Simulation summary

When Ba3HfSb2O9 (P3m1) is calculated with r2SCAN meta-GGA, the energy of formation is -2.68 eV per atom.

When YAu₄In (F-43m, no. 216) is calculated with DFT (PBE), the energy of formation is -0.45 eV per atom.

When rubidium monoxide (P-6, no. 174) is calculated with r2SCAN meta-GGA, the energy of formation is -1.03 eV per atom. Experimentally, Rb2O (Fm-3m) has a formation enthalpy of -339 kJ/mol (298 K, Kubaschewski thermochemical tables).

We ran r2SCAN+D3 on Bi₂PtSe₂ (R-3m, no. 166) and found that its energy of formation is -0.15 eV per atom.